First-principles data

cubic Ga$_2$La$_6$NF (Fm$\bar{3}$m, #225) by r2SCAN+rVV10 → E above hull 56 meV/atom, E$_{coh}$ 4.92 eV per atom, DOS at the Fermi level 0.58 per eV per atom, unrenormalised electronic heat capacity coefficient 13.7 mJ/(mol K²), theoretical density 6.57 g/cm3
tetragonal Sr-Al-Sn compound SrAlSn$_3$ (I4mm, #107) by r²SCAN → E above hull 102 meV/atom, E$_{coh}$ 3.29 eV per atom, DOS at the Fermi level 0.32 per eV per atom, unrenormalised electronic heat capacity coefficient 3.80 mJ/(mol K²), theoretical density 5.45 g/cm3, formation energy per atom including spin-orbit coupling -0.260 eV per atom
Ba2Pt (P-3m1) by r2SCAN+rVV10 → E above hull 0.0 meV/atom, E$_{coh}$ 4.19 eV per atom, DOS at the Fermi level 0.44 per eV per atom, unrenormalised electronic heat capacity coefficient 3.12 mJ/(mol K²), theoretical density 5.83 g/cm3, formation energy per atom including spin-orbit coupling -0.617 eV per atom
monoclinic Ba-Au compound Ba$_5$Au$_3$ (C2/m, #12) by r²SCAN → E above hull 25 meV/atom, E$_{coh}$ 3.15 eV per atom, DOS at the Fermi level 0.90 per eV per atom, unrenormalised electronic heat capacity coefficient 17.04 mJ/(mol K²), theoretical density 6.76 g/cm3, formation energy per atom including spin-orbit coupling -0.600 eV per atom
orthorhombic Ta-W compound TaW (Cmmm, #65) by r²SCAN → E above hull 46 meV/atom, E$_{coh}$ 8.02 eV per atom, DOS at the Fermi level 0.76 per eV per atom, unrenormalised electronic heat capacity coefficient 3.58 mJ/(mol K²), theoretical density 18.05 g/cm3, formation energy per atom including spin-orbit coupling -0.059 eV per atom
orthorhombic Fe-Ru-Al compound FeRu$_6$Al$_5$ (Immm, #71) by r²SCAN → E above hull 6 meV/atom, E$_{coh}$ 5.64 eV per atom, DOS at the Fermi level 0.60 per eV per atom, unrenormalised electronic heat capacity coefficient 16.9 mJ/(mol K²), theoretical density 8.37 g/cm3
Sr2In3Sn2 (C2/m) by r²SCAN → E above hull 43 meV/atom, E$_{coh}$ 2.98 eV per atom, DOS at the Fermi level 0.28 per eV per atom, unrenormalised electronic heat capacity coefficient 4.62 mJ/(mol K²), theoretical density 5.98 g/cm3, formation energy per atom including spin-orbit coupling -0.509 eV per atom
orthorhombic iridium gallium boride (Ir$_3$Ga$_2$B) (Pmm2, #25) by r²SCAN → E above hull 18 meV/atom, E$_{coh}$ 5.92 eV per atom, DOS at the Fermi level 0.24 per eV per atom, unrenormalised electronic heat capacity coefficient 3.42 mJ/(mol K²), theoretical density 15.23 g/cm3, formation energy per atom including spin-orbit coupling -0.354 eV per atom
Zr6Co5Rh (Cmmm) by r²SCAN → E above hull 9 meV/atom, E$_{coh}$ 5.67 eV per atom, DOS at the Fermi level 0.58 per eV per atom, unrenormalised electronic heat capacity coefficient 16.4 mJ/(mol K²), theoretical density 7.80 g/cm3
orthorhombic dysprosium cobalt silicide (DyCoSi$_2$) (Cmcm, #63) by r²SCAN → E above hull 0.0 meV/atom, DOS at the Fermi level 0.44 per eV per atom, unrenormalised electronic heat capacity coefficient 4.12 mJ/(mol K²), theoretical density 7.21 g/cm3
Tb2Ni2In (P4/mbm) by r²SCAN → E above hull 28 meV/atom, DOS at the Fermi level 0.59 per eV per atom, unrenormalised electronic heat capacity coefficient 6.95 mJ/(mol K²), theoretical density 9.23 g/cm3
Hf2Fe2Co5 (Fmmm) by r²SCAN → E above hull 93 meV/atom, E$_{coh}$ 5.27 eV per atom, DOS at the Fermi level 0.67 per eV per atom, unrenormalised electronic heat capacity coefficient 14.13 mJ/(mol K²), theoretical density 10.75 g/cm3, formation energy per atom including spin-orbit coupling -0.199 eV per atom
orthorhombic lanthanum palladium antimonide (La$_2$Pd$_8$Sb) (Amm2, #38) by r²SCAN → E above hull 37 meV/atom, E$_{coh}$ 4.64 eV per atom, DOS at the Fermi level 0.38 per eV per atom, unrenormalised electronic heat capacity coefficient 9.8 mJ/(mol K²), theoretical density 9.53 g/cm3, formation energy per atom including spin-orbit coupling -0.712 eV per atom
hexagonal strontium silver gold antimonide (Sr$_2$AgAuSb$_2$) (P$\bar{6}$m2, #187) by r2SCAN+rVV10 → E above hull 1 meV/atom, E$_{coh}$ 3.68 eV per atom, DOS at the Fermi level 0.014 per eV per atom, unrenormalised electronic heat capacity coefficient 0.18 mJ/(mol K²), theoretical density 7.19 g/cm3, formation energy per atom including spin-orbit coupling -0.936 eV per atom
tetragonal Y-Sn compound Y$_{11}$Sn$_{10}$ (I4/mmm, #139) by r²SCAN → E above hull 5 meV/atom, E$_{coh}$ 4.58 eV per atom, DOS at the Fermi level 0.59 per eV per atom, unrenormalised electronic heat capacity coefficient 29.4 mJ/(mol K²), theoretical density 6.21 g/cm3, formation energy per atom including spin-orbit coupling -0.866 eV per atom
tetragonal Pt-Cu-Ga compound PtCuGa$_4$ (P4/mmm, #123) by r²SCAN → E above hull 0.0 meV/atom, E$_{coh}$ 3.85 eV per atom, DOS at the Fermi level 0.33 per eV per atom, unrenormalised electronic heat capacity coefficient 4.68 mJ/(mol K²), theoretical density 8.90 g/cm3, formation energy per atom including spin-orbit coupling -0.360 eV per atom
tetragonal calcium manganese platinum phosphide (Ca$_2$MnPt$_7$P$_3$) (I$\bar{4}$m2, #119) by r²SCAN → E above hull 0.0 meV/atom, E$_{coh}$ 5.38 eV per atom, DOS at the Fermi level 0.31 per eV per atom, unrenormalised electronic heat capacity coefficient 9.4 mJ/(mol K²), theoretical density 12.13 g/cm3, formation energy per atom including spin-orbit coupling -0.940 eV per atom
orthorhombic scandium palladium silicide (Sc$_3$Pd$_2$Si$_3$) (Cmcm, #63) by r²SCAN → E above hull 5 meV/atom, E$_{coh}$ 5.26 eV per atom, DOS at the Fermi level 0.38 per eV per atom, unrenormalised electronic heat capacity coefficient 7.20 mJ/(mol K²), theoretical density 5.27 g/cm3
cubic Sc-Ir-Pt-Zn compound ScIrPtZn (F$\bar{4}$3m, #216) by r²SCAN → E above hull 53 meV/atom, E$_{coh}$ 5.42 eV per atom, DOS at the Fermi level 0.25 per eV per atom, unrenormalised electronic heat capacity coefficient 2.32 mJ/(mol K²), theoretical density 13.51 g/cm3, formation energy per atom including spin-orbit coupling -0.819 eV per atom
cubic La-Sc-Ag-Zn compound LaScAgZn (F$\bar{4}$3m, #216) by r²SCAN → E above hull 105 meV/atom, E$_{coh}$ 3.31 eV per atom, DOS at the Fermi level 0.77 per eV per atom, unrenormalised electronic heat capacity coefficient 7.24 mJ/(mol K²), theoretical density 6.30 g/cm3
AuTi3N (Cmcm) by r²SCAN → E above hull 39 meV/atom, E$_{coh}$ 5.55 eV per atom, DOS at the Fermi level 0.70 per eV per atom, unrenormalised electronic heat capacity coefficient 8.25 mJ/(mol K²), theoretical density 8.35 g/cm3, formation energy per atom including spin-orbit coupling -1.122 eV per atom
monoclinic Co-Ni compound Co$_8$Ni$_3$ (C2/m, #12) by r²SCAN → E above hull 22 meV/atom, E$_{coh}$ 4.71 eV per atom, DOS at the Fermi level 0.75 per eV per atom, unrenormalised electronic heat capacity coefficient 19.5 mJ/(mol K²), theoretical density 9.16 g/cm3
orthorhombic Au-Sn compound AuSn (Cmcm, #63) by r²SCAN → E above hull 53 meV/atom, E$_{coh}$ 3.42 eV per atom, DOS at the Fermi level 0.43 per eV per atom, unrenormalised electronic heat capacity coefficient 2.04 mJ/(mol K²), theoretical density 11.84 g/cm3, formation energy per atom including spin-orbit coupling -0.075 eV per atom [expt.: AuSn (NiAs type, P63/mmc): density 11.6 g/cm³; AuSn (P63/mmc): formation enthalpy -30.5 kJ/mol (at 273 K, by metal solution calorimetry)]
tetragonal scandium nickel aluminum boride (Sc$_2$Ni$_5$AlB$_2$) (P4/mbm, #127) by r²SCAN → E above hull 52 meV/atom, E$_{coh}$ 5.29 eV per atom, DOS at the Fermi level 0.70 per eV per atom, unrenormalised electronic heat capacity coefficient 16.4 mJ/(mol K²), theoretical density 6.23 g/cm3
trigonal ordered YPt$_2$In$_{0.5}$Al$_{0.5}$ (P$\bar{3}$m1, #164) by r²SCAN → E above hull 42 meV/atom, E$_{coh}$ 5.77 eV per atom, DOS at the Fermi level 0.50 per eV per atom, unrenormalised electronic heat capacity coefficient 4.68 mJ/(mol K²), theoretical density 11.74 g/cm3, formation energy per atom including spin-orbit coupling -1.116 eV per atom
monoclinic Ca-Pd-Bi compound Ca$_2$PdBi$_2$ (C2/m, #12) by r2SCAN+rVV10 → E above hull 55 meV/atom, E$_{coh}$ 3.61 eV per atom, DOS at the Fermi level 0.38 per eV per atom, unrenormalised electronic heat capacity coefficient 4.45 mJ/(mol K²), theoretical density 7.38 g/cm3, formation energy per atom including spin-orbit coupling -0.795 eV per atom
hexagonal Co-Ni compound Co$_3$Ni (P$\bar{6}$m2, #187) by r²SCAN → E above hull 26 meV/atom, E$_{coh}$ 4.70 eV per atom, DOS at the Fermi level 0.73 per eV per atom, unrenormalised electronic heat capacity coefficient 6.88 mJ/(mol K²), theoretical density 9.21 g/cm3
MgAu6Zn6 (P6/mmm) by r²SCAN → E above hull 27 meV/atom, E$_{coh}$ 2.65 eV per atom, DOS at the Fermi level 0.26 per eV per atom, unrenormalised electronic heat capacity coefficient 8.1 mJ/(mol K²), theoretical density 12.57 g/cm3, formation energy per atom including spin-orbit coupling -0.263 eV per atom
orthorhombic La-Y-Mg compound La$_2$YMg$_2$ (Cmmm, #65) by r²SCAN → E above hull 69 meV/atom, E$_{coh}$ 3.11 eV per atom, DOS at the Fermi level 0.84 per eV per atom, unrenormalised electronic heat capacity coefficient 9.90 mJ/(mol K²), theoretical density 4.49 g/cm3
tetragonal La-Mg-Co compound La$_4$Mg$_3$Co (P4/mmm, #123) by r²SCAN → E above hull 41 meV/atom, E$_{coh}$ 3.27 eV per atom, DOS at the Fermi level 0.76 per eV per atom, unrenormalised electronic heat capacity coefficient 14.24 mJ/(mol K²), theoretical density 4.85 g/cm3
Chevrel-phase Mo6PrS8 by r²SCAN → E above hull 0.0 meV/atom, DOS at the Fermi level 0.40 per eV per atom, unrenormalised electronic heat capacity coefficient 14.2 mJ/(mol K²), theoretical density 5.77 g/cm3
tetragonal ytterbium copper silicide (YbCu$_2$Si$_2$) (I4/mmm, #139) by r²SCAN → E above hull 0.0 meV/atom, E$_{coh}$ 4.37 eV per atom, DOS at the Fermi level 0.52 per eV per atom, unrenormalised electronic heat capacity coefficient 6.15 mJ/(mol K²), theoretical density 7.63 g/cm3, formation energy per atom including spin-orbit coupling -0.555 eV per atom [expt.: Sommerfeld coefficient 125 mJ/(mol K²)]